formula, source, cell volume
"Pr (hexagonal, P63/mmc, 4 atoms per cell)", experimental, "138 Å³, or 34.50 Å³ per atom"
"PtS (P42/mmc, Z = 2, X-ray powder diffraction)", experimental, "73.57 Å³, or 18.39 Å³ per atom"
"CaIrO3 (Cmcm, 20 atoms per cell, diffraction)", experimental, "226.7 Å³, or 11.34 Å³ per atom"